DFT results

Pd16Se7 (palladium selenide) [I-43m, #217] by r2SCAN meta-GGA => average net Bader charge per Pd atom 0.07 e, average net Bader charge per Se atom -0.16 e
CrMnAs (chromium manganese arsenide) [P4/nmm, #129] by r2SCAN meta-GGA => Fermi-level DOS projected onto Cr 3d orbitals (per eV per Cr atom) 0.21, Fermi-level DOS projected onto Mn 3d orbitals (per eV per Mn atom) 0.11, Fermi-level DOS projected onto As 4s orbitals (per eV per As atom) 0.004, Fermi-level DOS projected onto As 4p orbitals (per eV per As atom) 0.090
Hf4CN3 [R-3m], compare: mixture by RPBE => bandgap computed using the RPBE functional 0.00 eV
intermetallic CaLaCu2Ga2 [P-3m1, #164] by r2SCAN meta-GGA (remark: metallic, and in good metals electrons carry most of the heat) => bulk/shear modulus ratio 2.49, compressional wave velocity 4.03 km s⁻¹, transverse sound velocity 2.06 km s⁻¹, average sound velocity 2.31 km s⁻¹, Debye temperature 247 K, glass limit of κ_lat 0.59 W m⁻¹ K⁻¹
hexagonal perovskite Ba5Ta4O15, (01-11) slab, terminated by Ba over O, from the bulk band edges by HSE06 hybrid DFT => valence band maximum below the vacuum level 5.55 eV
dithorium oxide phosphate (Th2O(PO4)2) [Cmce, #64], mobile holes (h⁺) by r2SCAN + spin-orbit coupling => thermoelectric power (TEP) at 900 K with doping of 1e+18 per cubic centimetre 782 uV/K, thermoelectric power (TEP) at 900 K with doping of 1e+19 per cubic centimetre 584 uV/K, thermoelectric power (TEP) at 900 K with doping of 1e+20 per cubic centimetre 386 uV/K, thermoelectric power (TEP) at 900 K with doping of 1e+21 per cubic centimetre 194 uV/K
fcc Cu(110)/rhombohedral IrF3(01-12) junction, coincidence cell 3 by r2SCAN+rVV10 (remark: this method failed a lab check: work of separation) => interface separation energy 1.75 J/m²
Ag2CuMnO4 (silver copper manganese oxide) [P2/m, #10] by r2SCAN+U and HSE06 => high-frequency relative permittivity 6.79, lattice contribution to the static dielectric constant 4.41, refraction index 2.61, optical birefringence 0.245, below-gap reflectance 0.198, electronic polarizability 15.1 Å³ per formula unit
Zn3Fe2O7 (zinc iron oxide) [Cmc21, #36] by r2SCAN+U => m_e* 6.10 mₑ
intermetallic Hf3Ru4Zn [R-3m, #166], +1% equibiaxial strain in (0001) by r2SCAN meta-GGA => strain along the (0001) plane normal -0.831 %
Gd1 O12 Sc2 Y2 Zr1 [Cm, #8] by r2SCAN meta-GGA => V/N 12.1 Å³ per atom
CaSn2S5 [P-1] by r2SCAN+rVV10 => energy above the convex hull 95 meV atom⁻¹, cohesive energy 3.98 eV per atom, volumetric mass density 3.76 g cm⁻³, ΔE_f with SOC -0.913 eV per atom
intermetallic MnAu8Ga2 [C2/m, #12] by r2SCAN meta-GGA => average Bader volume per Mn atom 11.1 Å³, average Bader volume per Au atom 19.1 Å³, average Bader volume per Ga atom 12.5 Å³
Be2 P4 Si1 Sn1 [I-4, #82], mobile holes (h⁺) by r2SCAN + spin-orbit coupling => peak thermoelectric power factor per relaxation time at 300 K 11 ×10¹⁰ W/(m K² s), peak thermoelectric power factor per relaxation time at 600 K 38 ×10¹⁰ W/(m K² s), peak thermoelectric power factor per relaxation time at 900 K 75 ×10¹⁰ W/(m K² s)
intermetallic CrPd6Pt2 [P-1, #2] by r2SCAN meta-GGA => frequency of the uppermost Cr NQR line 1.03 MHz
Sm2Ge2O7 [C2/m] by HSE06 hybrid DFT => static dielectric constant 10.9
As6 Ca1 O24 Ti4 [R-3, #148] by r2SCAN meta-GGA => electron effective mass m_n* (density of states) 13 mₑ, effective density of states in the conduction band at 300 K 1.2e+21 cm^-3, energy of the next conduction band above the lowest one 0.00 eV, m_h* 23 mₑ, DOS effective mass m*_DOS (holes) 24 mₑ, hole effective density of states (Nv) at 300 K 3e+21 cm^-3
BaFe3Ge2 (barium iron germanide) [P63/mmc, #194] by r2SCAN meta-GGA => heat of formation -0.21 eV per atom
Fe4 Ga1 Ir2 Ru2 Ti4 Zn3 [Fmm2, #42], under an applied pressure of 2 GPa by r2SCAN meta-GGA (remark: doubtful) => DOS near E_F (about ±0.4 eV) 0.653 states/eV per atom, spin polarisation in the vicinity of the Fermi level -43.65 %, maximum atom-resolved spin moment 2.380 μB
intermetallic ScPt5 [Cmmm, #65] by r2SCAN meta-GGA => bulk modulus K 231 GPa
Ca3 N3 Ni4 Si4 [I4/mmm, #139] by r2SCAN meta-GGA => σ_abs/V for a small spherical nanoparticle in water at λ = 400–700 nm 21 μm²/μm³, σ_abs/V for a small spherical nanoparticle in water at λ = 700–1350 nm 13 μm²/μm³
In1 P1 S3 Se1 [P1, #1], T/K = 300 by r2SCAN+rVV10 => median phonon mean free path for heat conduction 48 nm, median heat-carrier speed 2.0 km s⁻¹, median heat-carrier lifetime 22 ps
LaNiZnGa [R3m] by r2SCAN meta-GGA => ab-plane electron-phonon resistivity at 300 K 68.19 micro-ohm cm, phonon contribution to the c-axis resistivity at 300 K 203.2 micro-ohm cm, λ_e-ph 1.578, 300 K electron mean free path 2.179 nm
CrInTe4 [P2/m] by HSE06 hybrid DFT => V/N 30.0 Å³ per atom
BaCu2O2 (barium copper oxide) [I41/amd, #141], lanthanum incorporated on the barium sublattice by HSE06 hybrid DFT (remark: further charges may be stable) => donor level (1+/0) above E_v 2.56 eV, donor level (1+/0) below E_c 0.02 eV
1L MoSSe (Se side down)/Cu(100) by r2SCAN+rVV10 => ideal work of separation (unrelaxed) 0.967 J/m², vertical distance between the monolayer and the surface 2.417 Å, contact work function 4.671 eV, vacuum level with the sheet relative to that without it 0.469 eV
alpha-gallium nitride, complex formed by calcium incorporated on the gallium sublattice and a vacancy on the gallium sublattice by HSE06 hybrid DFT (remark: Ca_Ga–v_Ga(+1) can rearrange into a lower defect; the host may rearrange around Ca_Ga–v_Ga(+1); Ca_Ga–v_Ga can rearrange into a lower defect) => E_b (isolated defects minus complex) for (Ca_Ga–V_Ga)^1+ from Ca_Ga^0 + V_Ga^1+ 2.28 eV
Ti2C [Fd-3m], neutral C vacancy, C-rich by r2SCAN meta-GGA => defect formation energy (no ionic relaxation) 3.31 eV, change in total magnetic moment 0.0 μB
La2O3 [Pbcn] by r2SCAN meta-GGA => magnetization M 0.00 μB/atom
intermetallic Li2PtGa [F-43m, #216] by r2SCAN meta-GGA => average Bader volume per Li atom 3.3 Å³, average Bader volume per Pt atom 30.4 Å³, average Bader volume per Ga atom 17.4 Å³
rubidium niobate (RbNbO3) [R3m, #160] by r2SCAN meta-GGA => V/N 13.7 Å³ per atom; vs expt.: RbNbO3 (P-1): volume = 17.27 Å³/atom (diffraction)
Ba2 Se1 Te1 [Pmmn, #59], mobile holes (h⁺) by HSE06 + spin-orbit coupling => thermoelectric power (TEP) at 600 K with doping of 1e+18 per cubic centimetre 596 uV/K, thermoelectric power (TEP) at 600 K with doping of 1e+19 per cubic centimetre 401 uV/K, thermoelectric power (TEP) at 600 K with doping of 1e+20 per cubic centimetre 224 uV/K, thermoelectric power (TEP) at 600 K with doping of 1e+21 per cubic centimetre 85 uV/K